DFT results

BiAl2MgSbTe [P3m1, No. 156]; r²SCAN+rVV10; shear modulus: 22 GPa; Young's modulus: 56 GPa
Rh3Te2 [P2_1/m, No. 11]; r2SCAN; mean Bader charge (Rh): -0.20 e; mean Bader charge (Te): 0.30 e
Rh2PdHgO6 [Cmmm, No. 65]; r2SCAN; interband ε2 (3 eV): 11; interband ε2 (5 eV): 6.4
Ag2CuAsS4 [I-4], Ag vacancy, site 2c at 0 0.5 0.25, in the growth that favours it most; r²SCAN with HSE06 band edges; formation energy with Fermi level in mid gap: 0.30 eV
AcAgCs2I6 [P-3m1, No. 164]; r²SCAN+rVV10; mean Bader charge (Cs): 0.86 e; mean Bader charge (Ag): 0.34 e; mean Bader charge (Ac): 1.99 e; mean Bader charge (I): -0.68 e
Sn4Pd2Mn [R-3m, No. 166]; r2SCAN; states at the Fermi level per eV per atom of its element (Mn 3d): 0.31; states at the Fermi level per eV per atom of its element (Pd 4d): 0.18; states at the Fermi level per eV per atom of its element (Sn 5s): 0.087; states at the Fermi level per eV per atom of its element (Sn 5p): 0.32
Au5Zr3 [P4/mmm, No. 123]; r2SCAN; sizes of spin moments (with spin-orbit coupling, Zr): 0.18 μB; net spin moment (with spin-orbit coupling): 0.39 μB per formula unit
P2Se3 [P2_1/c, No. 14]; r²SCAN+SOC; valence spin splitting: 0.00 meV; valence spin splitting coefficient α: 0.00 eV Å; conduction spin splitting: 0.00 meV; conduction spin splitting coefficient α: 0.00 eV Å
ZnZr2 [I4/mmm, No. 139]; r2SCAN; percent change of axes for 1 percent of volume (a): 0.31; percent change of axes for 1 percent of volume (c): 0.38
CoFeHf4 [I422, No. 97]; r2SCAN; elastic constant (C11): 178 GPa; elastic constant (C12): 141 GPa; elastic constant (C13): 74.8 GPa; elastic constant (C33): 224 GPa; elastic constant (C44): 36.1 GPa; elastic constant (C66): 52.8 GPa
Ti3C2Sb [P6_3/mmc, No. 194]; r2SCAN; absorption of a small sphere in water (400 to 700 nm): 16 μm²/μm³; absorption of a small sphere in water (700 to 1350 nm): 5.4 μm²/μm³
AlPdMg [Pbcm, No. 57]; r2SCAN; permittivity at 633 nm (ε1): -10; permittivity at 633 nm (ε2): 16
Sr6Ga2RuO12 [C2/m]; r2SCAN; bulk modulus: 124 GPa
ordered Si0.5Ge0.375Sn0.125 [P3m1, No. 156]; r2SCAN; volume: 22.8 Å³/atom
FeCo3O8 [Cc, No. 9]; r²SCAN+U; other spins edge below the valence band top: 0.47 eV; other spins edge above the conduction band bottom: 1.14 eV
SnCuBiS4 [Imma, No. 74], negative charge carriers (e⁻); HSE06+SOC; Seebeck coefficient at 300 K (doping 1e+18 per cm³): -307 μV/K; Seebeck coefficient at 300 K (doping 1e+19 per cm³): -133 μV/K; Seebeck coefficient at 300 K (doping 1e+20 per cm³): -55 μV/K
Hf2Zn2Ga [Cmmm], (110) surface, 4.0 Å film; PBEsol; work function: 4.11 eV
InSrRbO3 [Cmcm, No. 63]; r2SCAN; energy above hull: 35 meV/atom; cohesive energy: 4.36 eV/atom; density: 4.96 g/cm³
MgSb4Se7 [C2/m, No. 12]; r²SCAN+rVV10; electrons per atom (filled shells, Sb 5s): 1.9; band centre from the valence band top (filled shells, Sb 5s): -8.66 eV; electrons per atom (filled shells, Sb 5p): 2.5; electrons per atom (filled shells, Se 4p): 4.6; band centre from the valence band top (filled shells, Se 4p): -2.88 eV
Ir4FeMg2Ge3 [P-4m2, No. 115]; PBEsol; magnetic moment: 0.29 μB/atom
BeLiH3 [C2, No. 5]; r2SCAN; magnetic moment: 0.00 μB/atom
Bi4BaO6Br2 [I4/mmm, No. 139]; r2SCAN (remark: doubtful); density of states within about 0.4 eV of the Fermi level: 0.133 states/eV per atom
4H-SiC [P6_3mc, No. 186], (V_Si–S_C) defect complex; HSE06 (remark: S_C–v_Si can rearrange into a lower defect; another spin is within 0.1 eV); net spin moment (charge +1): 1 μB; net spin moment (charge 0): 2 μB
LiOH [P4/nmm, No. 129]; r²SCAN+rVV10; bulk modulus: 26 GPa [experiment: bulk modulus = 11.4 GPa (neutron powder diffraction)]
Sn2Al2Sr3 [Immm, No. 71]; PBEsol+SOC; resistivity rise at 300 K: 0.35 % per K; resistivity at 77 K: 11 μΩ cm; resistivity of 8nm wire along best of three axes at 300 K: 57 μΩ cm; current weighted mean free path at 300 K: 7.9 nm; Drude lifetime at 300 K: 15 fs; electronic thermal conductivity by Wiedemann Franz at 300 K: 12 W/(m K)
ordered Sr0.25Ca0.75Zn2 [P3m1, No. 156]; r2SCAN; permittivity at 633 nm (ε1): -11; permittivity at 633 nm (ε2): 18
Zn3HgSe4 [Cm]; SCAN0; calculated smallest direct gap: 2.334 eV
MnIrPdAl [I-4m2]; r2SCAN; interband ε2 (0.5 eV): 8.6; interband ε2 (0.75 eV): 28; interband ε2 (1 eV): 41; interband ε2 (1.25 eV): 49; interband ε2 (1.5 eV): 37; interband ε2 (2 eV): 29
ordered Cd0.75Zn0.25Se [Pm, No. 6], V_Se^{0} (site 1 of 4), 32-site supercell, all Δμ = 0 relative to the elemental phases; r²SCAN+D4 (remark: doubtful: it includes the strain energy of another functional's geometry); formation energy: 3.00 eV
MgCaBaSbP [Cmc2_1, No. 36], O_Sb; r²SCAN+rVV10 with HSE06 band edges; transition level above valence band (+1/0): 1.20 eV; transition level below conduction band (+1/0): 0.10 eV
Al4Cu3Pt [P4/mmm, No. 123]; r2SCAN; lowest optical phonon at the zone centre (negative if imaginary): 75.68 cm⁻¹
GaCu4La [Cmmm, No. 65]; r2SCAN; field gradient Vzz (La): 5.37 ×10²¹ V/m²; field gradient's asymmetry (La): 0.06; quadrupole coupling size (La): 26.8 MHz; highest NQR line (La): 5.73 MHz; field gradient Vzz (Ga): 1.83 ×10²¹ V/m²; field gradient's asymmetry (Ga): 0.69